Calculated properties

crystal	space group	expt.	method	result
ordered Ga0.5Al0.5F3	R-3	-	first-order quasi-harmonic phonons in HSE06 (with r²SCAN's k-mesh correction)	αL (directional avg., 300 K, HSE06) 21.4 ×10⁻⁶ K⁻¹; HSE06 Grüneisen parameter γ at 300 K 0.74; isochoric temperature derivative of pressure at 300 K from the HSE06 hybrid functional 2.02 MPa/K; Reuss bulk modulus BR at 300 K (HSE06) 31.2 GPa; specific heat at constant pressure at 300 K calculated with HSE06 79.6 J/(mol K); vibrationally corrected HSE06 volume V at T = 300 K 12.07 Å^3/atom
ZnBeSe2	I-42d	-	first-order quasi-harmonic phonons in HSE06 (with r²SCAN's k-mesh correction)	αL (directional avg., 300 K, HSE06) 8.0 ×10⁻⁶ K⁻¹; average linear CTE (300–1000 K, HSE06) 9.2 ×10⁻⁶ K⁻¹; HSE06 Grüneisen parameter γ at 300 K 0.92; isochoric temperature derivative of pressure at 300 K from the HSE06 hybrid functional 1.66 MPa/K; Reuss bulk modulus BR at 300 K (HSE06) 68.4 GPa; specific heat at constant pressure at 300 K calculated with HSE06 88.0 J/(mol K)
MgAl2GeN4	Pmn21	-	first-order quasi-harmonic phonons in HSE06 (with r²SCAN's k-mesh correction)	αL (directional avg., 300 K, HSE06) 3.5 ×10⁻⁶ K⁻¹; average linear CTE (300–1000 K, HSE06) 5.2 ×10⁻⁶ K⁻¹; HSE06 Grüneisen parameter γ at 300 K 0.80; isochoric temperature derivative of pressure at 300 K from the HSE06 hybrid functional 1.92 MPa/K; Reuss bulk modulus BR at 300 K (HSE06) 183.5 GPa; specific heat at constant pressure at 300 K calculated with HSE06 128.0 J/(mol K)
Y3GaTe6	Cmc21	-	first-order quasi-harmonic phonons in HSE06 (with r²SCAN's k-mesh correction)	αL (directional avg., 300 K, HSE06) 12.2 ×10⁻⁶ K⁻¹; average linear CTE (300–1000 K, HSE06) 12.5 ×10⁻⁶ K⁻¹; HSE06 Grüneisen parameter γ at 300 K 1.24; isochoric temperature derivative of pressure at 300 K from the HSE06 hybrid functional 1.54 MPa/K; Reuss bulk modulus BR at 300 K (HSE06) 40.7 GPa; specific heat at constant pressure at 300 K calculated with HSE06 246 J/(mol K)
K3Na2AlGe2S8	P1	-	first-order quasi-harmonic phonons in HSE06 (with r²SCAN's k-mesh correction)	αL (directional avg., 300 K, HSE06) 35.5 ×10⁻⁶ K⁻¹; HSE06 Grüneisen parameter γ at 300 K 1.03; isochoric temperature derivative of pressure at 300 K from the HSE06 hybrid functional 1.43 MPa/K; Reuss bulk modulus BR at 300 K (HSE06) 12.3 GPa; specific heat at constant pressure at 300 K calculated with HSE06 376 J/(mol K); vibrationally corrected HSE06 volume V at T = 300 K 27.90 Å^3/atom
diboron trioxide-II (B2O3)	-	bulk modulus = 169 GPa (powder, synchrotron X-ray diffraction in a diamond anvil cell); B2O3 (amorphous): Grüneisen parameter = 0.35 (293 K); B2O3 (amorphous, boron oxide glass): linear thermal expansion coefficient = 15 10⁻⁶/K (273 to 373 K); B2O3 (phase not stated): heat capacity = 62.8 J/(mol K) (298 K, crystalline)	first-order quasi-harmonic phonons in HSE06 (with r²SCAN's k-mesh correction)	αL (directional avg., 300 K, HSE06) 3.4 ×10⁻⁶ K⁻¹; average linear CTE (300–1000 K, HSE06) 6.1 ×10⁻⁶ K⁻¹; HSE06 Grüneisen parameter γ at 300 K 0.73; isochoric temperature derivative of pressure at 300 K from the HSE06 hybrid functional 1.79 MPa/K; Reuss bulk modulus BR at 300 K (HSE06) 174.5 GPa; specific heat at constant pressure at 300 K calculated with HSE06 55.5 J/(mol K)
2H-carborundum (SiC)	-	SiC (phase not stated): linear thermal expansion coefficient = 4.2 10⁻⁶/K (hexagonal), Grüneisen parameter = 0.76 (high-temperature value, thermal expansion), heat capacity = 26.86 J/(mol K) (298 K); SiC (β, F-43m): bulk modulus = 220 GPa	first-order quasi-harmonic phonons in HSE06 (with r²SCAN's k-mesh correction)	αL (directional avg., 300 K, HSE06) 2.1 ×10⁻⁶ K⁻¹; average linear CTE (300–1000 K, HSE06) 3.9 ×10⁻⁶ K⁻¹; HSE06 Grüneisen parameter γ at 300 K 0.69; isochoric temperature derivative of pressure at 300 K from the HSE06 hybrid functional 1.47 MPa/K; Reuss bulk modulus BR at 300 K (HSE06) 227.5 GPa; specific heat at constant pressure at 300 K calculated with HSE06 26.6 J/(mol K)
LuAP (lutetium orthoaluminate) (LuAlO3)	-	-	first-order quasi-harmonic phonons in HSE06 (with r²SCAN's k-mesh correction)	αL (directional avg., 300 K, HSE06) 7.2 ×10⁻⁶ K⁻¹; average linear CTE (300–1000 K, HSE06) 8.9 ×10⁻⁶ K⁻¹; HSE06 Grüneisen parameter γ at 300 K 1.53; isochoric temperature derivative of pressure at 300 K from the HSE06 hybrid functional 4.61 MPa/K; Reuss bulk modulus BR at 300 K (HSE06) 209.8 GPa; specific heat at constant pressure at 300 K calculated with HSE06 91.5 J/(mol K)